DFT (PBEsol) run on pyrochlore Ta2Sn2O7 finished: ΔHf = -2.26 eV/atom
r2SCAN meta-GGA run on TlAlSiO4 [P21/c] finished: ΔHf = -2.72 eV/atom
r2SCAN meta-GGA run on ZnAlSiN3 [P21] finished: ΔHf = -1.18 eV/atom
r2SCAN+rVV10 run on Zr6TeS17 [Pm, no. 6] finished: ΔHf = -1.37 eV/atom
r2SCAN+D4 run on EuIr2Si2 [I4/mmm] finished: ΔHf = -1.06 eV/atom
DFT (PBEsol) run on Ni5V [F-43m, no. 216] finished: ΔHf = -0.04 eV/atom
r2SCAN+rVV10 run on ReAg3I2Cl6 [C2/m, no. 12] finished: ΔHf = -0.65 eV/atom
r2SCAN meta-GGA run on In6O [R-3m, no. 166] finished: ΔHf = -0.24 eV/atom
r2SCAN+rVV10 run on YTb2Cs3Te6 [C2/m, no. 12] finished: ΔHf = -1.67 eV/atom
r2SCAN+rVV10 run on GaHg2AgSe4 [Cm, no. 8] finished: ΔHf = -0.33 eV/atom
r2SCAN meta-GGA run on AlCo4Ti5 [P4/mmm, no. 123] finished: ΔHf = -0.40 eV/atom
RPA run on Heusler AlHfNi2, at the r2SCAN geometry finished: ΔHf = -0.59 eV/atom [measured: formation enthalpy = -232.8 kJ/mol (high-temperature direct synthesis calorimetry)]
r2SCAN meta-GGA run on Ru3SrSb3 [P63/m, no. 176] finished: ΔHf = -0.36 eV/atom
r2SCAN meta-GGA run on Ga2Ge3N4 [P21, no. 4] finished: ΔHf = -0.29 eV/atom
r2SCAN meta-GGA run on AlReHf2 [Fm-3m, no. 225] finished: ΔHf = -0.41 eV/atom
r2SCAN meta-GGA run on Ni4Cu3Si [I4/mmm] finished: ΔHf = -0.17 eV/atom
r2SCAN meta-GGA run on Cr2Mo6Sc3Zr [R3m, no. 160] finished: ΔHf = 0.06 eV/atom
HSE06 hybrid DFT run on CuLaP [P63/mmc, no. 194] (remark: doubtful: it includes the strain energy of another functional's geometry) finished: ΔHf = -1.13 eV/atom
r2SCAN meta-GGA run on Au2Pd3Mg2 [C2/m, no. 12] finished: ΔHf = -0.52 eV/atom
r2SCAN meta-GGA run on Ag2Mg2Ca [I4/mmm, no. 139] finished: ΔHf = -0.20 eV/atom
r2SCAN meta-GGA run on PuU3Rb2O12 [R-3m, no. 166] finished: ΔHf = -3.12 eV/atom
PBEsol+D3(BJ) run on MgHg4Zn3Se8 [P3m1] (remark: doubtful: it includes the strain energy of another functional's geometry) finished: ΔHf = -0.37 eV/atom
DFT (PBEsol) run on Sr4Sn2Si3Ge [Cm] finished: ΔHf = -0.54 eV/atom
r2SCAN-L run on Ti6Ge2Ta [P-62m] finished: ΔHf = -0.25 eV/atom